Calculated properties

- Sr/GaP(001) Schottky junction: r2SCAN interface energy -2.08 J/m2
- type-II clathrate Ge, conduction-band electrons: HSE06 thermopower at 900 K for a doping level of 1e+18 cm⁻³ -546 uV/K, thermopower at 900 K for a doping level of 1e+19 cm⁻³ -349 uV/K, thermopower at 900 K for a doping level of 1e+20 cm⁻³ -165 uV/K
- Ni5As4 in C2/m, no. 12: r2SCAN ħω_p 3.93 eV, rms Fermi velocity ⟨v_F²⟩^(1/2) 3.97 ×10⁵ m/s, product of resistivity and mean free path 13.6 ×10⁻¹⁶ Ω m², plasma frequency along the direction where it is lowest 3.22 eV, largest intraband plasma frequency 4.56 eV, ρλ along the most favorable axis 10.6 ×10⁻¹⁶ Ω m²
- MgZn4O5 in I4/mmm, no. 139: GW (G0W0@r2SCAN) calculated bandgap energy 3.25 eV [measured: Mg0.2Zn0.8O (wurtzite, P63mc): band gap = 3.58 eV (film, 300 K, UV-Vis transmittance and reflectance)]
- C16H12CoN2O6 in P21/c, no. 14: r2SCAN+rVV10 electron effective mass along b 5.0 m_0, effective mass of electrons along the ab-plane normal 8.0 m_0, effective mass of electrons along the crystallographic a axis 32 m_0
- ZnInAlSnN4 in Pc, no. 7, N-site vacancy: a hydrogen-like model (on r2SCAN's band mass) (remark: a hydrogen-like estimate) DD-RSH-CAM donor ionization energy 0.02 eV
- Zr5Bi in P-62m, no. 189: r2SCAN color coordinate L* 81, CIELAB a* 2, CIELAB yellow-blue coordinate b* 1, CIELAB chroma 2
- La2CdGeO6 in R-3, no. 148: r2SCAN energy above hull (E_hull) 52 meV per atom, cohesive energy of the solid 5.68 eV/atom, crystal density 7.12 g cm⁻³
- Ba2MnTaO6 in I4/mmm, no. 139: r2SCAN+U magnitude of the spin contribution to the manganese magnetic moment in the presence of SOC 3.34 μB
- chi-phase Zr5Re24: r2SCAN color coordinate L* 82, CIELAB a* 0.00, CIELAB yellow-blue coordinate b* 2, CIELAB chroma 2
- Mg2Cd3S3Se2 in Imm2, no. 44, (100) facet, 6.2 Å thick: HISS (remark: doubtful: it includes the strain energy of another functional's geometry) surface formation energy 0.51 J/m2
- TiPdGe in Pnma, no. 62, -0.5% uniaxial strain parallel to [001]: BEEF-vdW calculated bandgap energy 0.00 eV
- FePdAs in P21/m: r2SCAN principal EFG component Vzz at the Fe site 2.34 ×10²¹ V/m², asymmetry parameter of the electric field gradient at Fe 0.39, principal EFG component Vzz at the As site -4.50 ×10²¹ V/m², asymmetry parameter of the electric field gradient at As 0.25, magnitude of CQ(As) 33.8 MHz, max. NQR freq. (As) 17.1 MHz
- GeS2 in P42/nmc, no. 137: GW (G0W0@r2SCAN) calculated direct gap Eg^dir 2.92 eV, quasiparticle renormalization factor Z at the VBM 0.76, quasiparticle weight at the conduction band minimum 0.80, calculated electronic band gap Eg with SOC included 2.74 eV, calculated Eg^dir (with SOC) 2.90 eV [measured: GeS2 (amorphous, glass): optical gap = 3.2 eV (approximate)]
- Pm-3m Ca3SnO(110) on Fm-3m Rb2O(110): r2SCAN+rVV10 W_sep 1.11 J/m2, shortest nearest-neighbour distance across the interface 2.20 angstrom, potential step due to the interface dipole 1.89 eV
- aragonite-type LaBO3, conduction-band electrons: r2SCAN+SOC (remark: The electrons are so heavy that they may hop rather than move in bands, which the calculation assumes) thermopower at 600 K for a doping level of 1e+18 cm⁻³ -868 uV/K, thermopower at 600 K for a doping level of 1e+19 cm⁻³ -670 uV/K, thermopower at 600 K for a doping level of 1e+20 cm⁻³ -471 uV/K, thermopower at 600 K for a doping level of 1e+21 cm⁻³ -273 uV/K
- Na4OsO5 in I4: HSE06 maximum absolute local magnetic moment on Os (atomic-sphere integration) 0.83 μB, maximum absolute local magnetic moment on O (atomic-sphere integration) 0.13 μB
- SrRu2P2 in I4/mmm, dilute Cu solute: r2SCAN (remark: it replaces Ru) dissolution enthalpy under solute-saturated conditions 0.79 eV, relaxation volume ΔV_rel -3.4 Å³ per solute atom
- La2Pd2Pt6P in Amm2, no. 38: r2SCAN ħω_p (intraband, unscreened) 3.31 eV, minimum unscreened plasma energy over polarizations 2.44 eV, ħω of the lowest plasmon 12.56 eV, Q_LSP (−ε′/ε″) at 633 nm 0.11, opaque-surface solar absorptance α_sol 40 %, visible light transmittance of a 10 nm film 21 %
- TaMo2C2 in C2/m, no. 12: r2SCAN total magnetic moment per atom 0.00 μB/atom
- Y5Pd4Cu in P4/mmm: r2SCAN volume per atom 21.3 Å³/atom
- MgCdPt2In2 in P-4m2, no. 115: r2SCAN crystal density 9.780 g cm⁻³, nearest-neighbor distance averaged over all atoms 2.746 angstrom, average distance from Mg to its 4 nearest neighbors 2.731 angstrom, average distance from Cd to its 4 nearest neighbors 2.775 angstrom
- GdTaB4 in P6/mmm, no. 191: r2SCAN (remark: the magnetic order is undecided) largest atom-resolved magnetic moment 6.99 μB, magnetization 1.30 T, absolute value of the spin polarization at EF 16 %, min(E_non-FM) − EFM -3 meV per magnetic atom
- Rh7Al in Fm-3m, -1.5% biaxial strain in the (001) plane: BEEF-vdW electronic DOS in a window of about ±0.2 eV centered on the Fermi energy 1.071 states/eV per atom, energy difference ΔE with respect to the unstrained lattice 7.631 meV per atom, average in-plane normal stress (+ tensile, − compressive) -5.624 GPa